First-principles data

Nd2MgTiO6 (space group P21/c) was studied in hybrid DFT (HSE06) (remark: 4f levels left out), where its calculated direct gap Eg^dir equals 5.12 eV.
Within hybrid DFT (HSE06), PdAl2O4 (space group I-42d) is found to have a calculated direct gap Eg^dir of 2.90 eV.
C12H12F6N4Si (space group P-1) was studied in hybrid DFT (HSE06), where its calculated direct gap Eg^dir equals 4.54 eV and its calculated energy gap including spin-orbit interaction equals 4.45 eV.
Within hybrid DFT (HSE06), (NH4)3Fe(PO3F)2F2 (space group P2_1/m) is found to have a calculated direct gap Eg^dir of 4.24 eV.
Within hybrid DFT (HSE06), K3MnSc2S6 (space group C2/m) is found to have a calculated direct gap Eg^dir of 1.43 eV.
Within HSE06+D3, ZnSb2O6 (space group P42/mnm) is found to have a calculated direct gap Eg^dir of 3.07 eV. In experiments on it, the band gap is 3.31 eV (single crystal, 295 K, UV-vis absorption edge).
K2Ti2O5 (space group C2/m) was studied in hybrid DFT (HSE06), where its calculated direct gap Eg^dir equals 5.05 eV.
Ba2Cu5F14 (space group C2/c) was studied in r2SCAN+U, where its calculated direct gap Eg^dir equals 2.83 eV.
Within hybrid DFT (HSE06), YSbO4 (space group C2/c) is found to have a calculated direct gap Eg^dir of 4.24 eV, a calculated energy gap including spin-orbit interaction of 4.13 eV and a calculated minimum vertical band gap in the presence of SOC of 4.24 eV.
CeP2O6F2 (space group P-3m1) was studied in hybrid DFT (HSE06), where its calculated direct gap Eg^dir equals 3.15 eV and its calculated energy gap including spin-orbit interaction equals 3.03 eV.
Within hybrid DFT (HSE06), cubic trizinc dinitride is found to have a calculated direct gap Eg^dir of 0.88 eV, a density ρ of 6.44 g/cc and a formation energy ΔEcp relative to the most competing phases of 67 meV atom⁻¹. Experimentally, it has a density of 6.22 g/cm³ (cubic D5_3 type). Experimentally, Zn3N2 (cubic anti-bixbyite, Ia-3) has an optical gap of 1.32 eV (film, optical transmittance and reflectance).
Within hybrid DFT (HSE06), Sr4Bi4Mn2Nb4O23 (space group C2/m) is found to have a calculated direct gap Eg^dir of 2.37 eV and a calculated energy gap including spin-orbit interaction of 2.14 eV.
Within hybrid DFT (HSE06), SrCo(PO4)2 (space group P-1) is found to have a calculated direct gap Eg^dir of 1.10 eV.
BaNbO3 (space group P6_3/mmc) was studied in DFT (r2SCAN), where its calculated direct gap Eg^dir equals 0.10 eV.
Within hybrid DFT (HSE06), ZnMnS2 (space group Pmc2_1) is found to have a calculated direct gap Eg^dir of 3.53 eV, a density ρ of 3.63 g/cc and a formation energy ΔEcp relative to the most competing phases of 8 meV atom⁻¹.
Within r2SCAN+rVV10, C7H9ClN4O (space group P-1) is found to have a calculated direct gap Eg^dir of 3.37 eV.